Computed values

When MoCoCu2 (space group P4mm) is calculated with MACE-MPA-0 (machine-learned potential), the lowest zone-center optical phonon frequency (negative if imaginary) is 101.6 cm^-1.

We ran DFT (r2SCAN) on double perovskite Cs2AgAsCl6 (space group Fm-3m) and found that its conduction-band effective mass is 0.36 m0.

When TaSr3KO6 (space group R-3c, #167) is calculated with DFT (r2SCAN), the ε(0) is 20.

Experimentally, unstrained AgAlS2 (I-42d) has a band gap of 3.13 eV (single crystal, room-temperature gap). We ran HSE06@PBE on AgAlS2 (space group P3m1) (+1.5% uniaxial strain along [0001], other dimensions held) and found that its calculated Eg is 2.8 eV.

When MoTa2H2 (space group I4/mmm, #139) is calculated with DFT (r2SCAN), the magnetization M is 0.0 μB per atom.

We ran r²SCAN+D4 on LiTeCl2 (space group R-3m, #166) and found that its atomic volume is 25 Å³/atom.

When Rh2PtO4 (space group Pm, #6) is calculated with DFT (r2SCAN), the mass density is 9.96 g/cm³, the energy above the convex hull of competing phases is 92 meV/atom, the cohesive energy Ec is 4.72 eV atom⁻¹ and the N(EF) is 0.31 per eV per atom.

When Cu2LiAsSe4 (space group I-4, #82) is calculated with r²SCAN+rVV10, the mass density is 5.05 g/cm³, the energy above the convex hull of competing phases is 30 meV/atom and the cohesive energy Ec is 3.35 eV atom⁻¹.

When AsPN2Cl4 (space group Cm) is calculated with DFT-LDA, the conduction-band effective mass is 3.01 m0.

We ran r²SCAN+U on SnCoF8 (space group P-1, #2) and found that its mass density is 4.10 g/cm³ and its energy above the convex hull of competing phases is 22 meV/atom.

When CuLa2CsSe4 (space group Cmcm, #63) is calculated with DFT (r2SCAN), the mass density is 5.37 g/cm³, the energy above the convex hull of competing phases is -20 meV/atom and the cohesive energy Ec is 4.66 eV atom⁻¹.

When Ni4SiGe3 (space group Pm, #6) is calculated with SCAN, the density of states within about 0.4 eV of the Fermi energy is 0.292 states/eV per atom.

We ran r²SCAN, from the optical spectrum on Ga2Mg2Li (space group P4/mbm, #127) and found that its free-carrier plasma frequency ωp is 6.33 eV.

When CuCaSbAs (space group P4/nmm, #129) is calculated with r²SCAN+rVV10, the photon-energy span of the hyperbolic band is 0.69 eV, the C* is 29, the L* colour parameter is 76, the a* is 1, the b* component in CIE L*a*b* color space is 29 and the minimum principal-axis plasma energy ħω_p,min is 2.17 eV.

When V2ZrHfN4 (space group P4/mmm, #123) is calculated with MACE-MPA-0 (machine-learned potential), the atomic volume is 11 Å³/atom.

When CPN3 (space group R-3c, #167) is calculated with HSE06, of the electrons alone, at long wavelengths, the double refraction is 0.342 and the index of refraction (n) is 2.536.